| Element | Ionization potential (kJ/mol) |
|---|---|
| actinium (Ac) | 519 |
| thorium (Th) | 609 |